Calculated properties

crystal; space group; lab value; functional; result
K2BaSnTe4; #121; -; r2SCAN+rVV10, averaged at 300 K; mean hole effective mass mh* 0.92 m0
Li3FeN2; #72; -; r2SCAN, averaged at 300 K; mean hole effective mass mh* 3.94 m0
PtGeS; #29; -; r2SCAN+rVV10, averaged at 300 K; mean hole effective mass mh* 0.42 m0
AgNO3·H2O; #5; -; r2SCAN, averaged at 300 K; mean hole effective mass mh* 3.11 m0
La3MgO4N; #123; -; a calculation of effective masses (r2SCAN on HSE06's structure, without spin-orbit coupling); "mean hole effective mass mh* 0.85 m0; electron density-of-states effective mass 0.47 m0; effective electron mass mn* in the direction of lowest mass 0.34 m0; maximum directional electron effective mass 0.99 m0; CB to CB+1 separation ΔE at the CBM k-point 1.48 eV; valence-band DOS effective mass 2.31 m0"
K2LuScS4; #13; -; a calculation of effective masses (r2SCAN on HSE06's structure, without spin-orbit coupling); "mean hole effective mass mh* 0.79 m0; electron density-of-states effective mass 1.44 m0; effective electron mass mn* in the direction of lowest mass 0.58 m0; maximum directional electron effective mass 1.05 m0; CB to CB+1 separation ΔE at the CBM k-point 0.72 eV; valence-band DOS effective mass 1.59 m0"
Ag2BrCl; Amm2; -; r2SCAN, averaged at 300 K; mean hole effective mass mh* 0.97 m0
In2Te2Se; #9; -; r2SCAN+rVV10, averaged at 300 K; mean hole effective mass mh* 0.68 m0
CaLa2SnO6; #148; -; r2SCAN, averaged at 300 K; mean hole effective mass mh* 1.48 m0
Ba7HfSn6O21; #123; -; a calculation of effective masses (r2SCAN on HSE06's structure, without spin-orbit coupling); "mean hole effective mass mh* 1.96 m0; electron density-of-states effective mass 0.28 m0; effective electron mass mn* in the direction of lowest mass 0.23 m0; maximum directional electron effective mass 0.66 m0; CB to CB+1 separation ΔE at the CBM k-point 0.68 eV; valence-band DOS effective mass 1.70 m0"
CaAgVO4; #63; -; r2SCAN, averaged at 300 K; mean hole effective mass mh* 1.87 m0
β-CuI; #164; CuI (γ, F-43m): hole mass = 1.4 m_e; r2SCAN+rVV10, averaged at 300 K; mean hole effective mass mh* 2.24 m0
anti-Ruddlesden–Popper Ca4Bi2O; -; -; r2SCAN+rVV10, averaged at 300 K; mean hole effective mass mh* 0.37 m0
Zn2P2Se6; P-31c; -; r2SCAN+rVV10, averaged at 300 K; mean hole effective mass mh* 0.70 m0
CaSnN2; Pna21; -; r2SCAN, averaged at 300 K; mean hole effective mass mh* 1.76 m0
TlSbS2; #11; -; a calculation of effective masses (r2SCAN on HSE06's structure, without spin-orbit coupling); "mean hole effective mass mh* 0.678 m0; electron density-of-states effective mass 0.444 m0; effective electron mass mn* in the direction of lowest mass 0.169 m0; maximum directional electron effective mass 0.86 m0; CB to CB+1 separation ΔE at the CBM k-point 0.53 eV; valence-band DOS effective mass 1.041 m0"
CdTaSbO6; #149; -; a calculation of effective masses (r2SCAN on HSE06's structure, without spin-orbit coupling); "mean hole effective mass mh* 2.54 m0; electron density-of-states effective mass 0.43 m0; effective electron mass mn* in the direction of lowest mass 0.35 m0; maximum directional electron effective mass 0.70 m0; CB to CB+1 separation ΔE at the CBM k-point 1.68 eV; valence-band DOS effective mass 5.16 m0"
chalcopyrite CuGaS2; -; hole mass = 0.69 m_e (single crystal, Hall-effect analysis), electron mass = 0.13 m_e (phase-shift-difference); a calculation of effective masses (r2SCAN on HSE06+D3's structure, without spin-orbit coupling); "mean hole effective mass mh* 0.90 m0; electron density-of-states effective mass 0.19 m0; effective electron mass mn* in the direction of lowest mass 0.19 m0; maximum directional electron effective mass 0.21 m0; CB to CB+1 separation ΔE at the CBM k-point 0.90 eV; valence-band DOS effective mass 0.91 m0"
VO(AsO4); #85; -; r2SCAN+rVV10, averaged at 300 K; mean hole effective mass mh* 4.70 m0
Li2ZrN2; P-3m1; -; r2SCAN, averaged at 300 K; mean hole effective mass mh* 0.62 m0
ordered BiI0.5Cl0.5; #12; -; r2SCAN+rVV10, averaged at 300 K; mean hole effective mass mh* 0.41 m0
ReAlSi; #8; -; r2SCAN+rVV10, averaged at 300 K; mean hole effective mass mh* 0.32 m0
TlCrS2; #160; -; r2SCAN+rVV10, averaged at 300 K; mean hole effective mass mh* 0.59 m0
HfSeS; F-43m; -; r2SCAN+rVV10, averaged at 300 K; mean hole effective mass mh* 0.71 m0
CuPt-ordered In0.5Ga0.5As; -; -; r2SCAN+rVV10, averaged at 300 K; mean hole effective mass mh* 0.34 m0
CdSb; #61; hole mass = 0.1 m_e (300 K); r2SCAN+rVV10, averaged at 300 K; mean hole effective mass mh* 0.23 m0